First-principles data

Crystal  Space group  Case  Method  Remark  Result  expt.
S8 V5  C2/m  -  r2SCAN+rVV10  -  maximum atom-resolved spin moment 1.928 μB  ordered moment = 1.5 μB (for V, neutron diffraction)
rhombohedral LaFeO3  -  under uniaxial strain of +2% in the [11-20] direction, other dimensions fixed  r²SCAN  -  maximum atom-resolved spin moment 3.944 μB; uniaxial normal stress (compression negative) 6.197 GPa  unstrained LaFeO3 (Pnma): ordered moment = 4.6 μB (for Fe)
MgMoF6  C2/m  -  r2SCAN+D3(BJ)  -  maximum atom-resolved spin moment 1.261 μB  -
ordered Hf0.8Zr0.2Co  P4/mmm  -  r2SCAN+rVV10  -  maximum atom-resolved spin moment 1.443 μB  -
CrZn  P4/nmm  spins up-up-down-down  rMS-RPBEl  -  maximum atom-resolved spin moment 0.000 μB; total energy with respect to the solution started from parallel spins 0.000 meV per Cr atom  -
B2 Fe1 In1 O6  R-3  uniaxial [11-20] strain of +2%  GGA-PBEsol  not the ground state  maximum atom-resolved spin moment 3.970 μB; strain energy Es 2.944 meV/atom; uniaxial normal stress (compression negative) 4.869 GPa  -
Gd2 Mo1 O6  I-42m  -  HSE  -  maximum atom-resolved spin moment 6.845 μB  -
F6 Ni1 Rh1  R-3  (0001) biaxial strain, ε = +2.4%  r²SCAN  -  maximum atom-resolved spin moment 1.803 μB; strain energy Es 2.108 meV/atom; average in-plane normal stress (+ tensile, − compressive) 1.151 GPa  -
Mn1 S2  R-3m  biaxially strained by +3.6% in the (0001) plane, cell otherwise fixed  N12  -  maximum atom-resolved spin moment 2.891 μB  unstrained Mn1 S2 (pyrite, Pa-3): ordered moment = 5 μB (for Mn)
Ba3 Cu1 Fe2 O8  Pmmm  in the Sr3Fe2CuO8 lattice  HSE  -  maximum atom-resolved spin moment 3.726 μB  -
Co1 Na1 O2  P4/nmm  -  GGA-PBEsol  not the ground state  maximum atom-resolved spin moment 2.657 μB  -
F5 Fe1 Rb2  P4/mmm  uniaxial [001] strain of -3%  GGA-PBEsol  doubtful: the result may have an error that comes from the set-up or the analysis  maximum atom-resolved spin moment 3.824 μB  unstrained F5 Fe1 Rb2 (Pnma): ordered moment = 3.5 μB (for Fe, extrapolated to 0 K)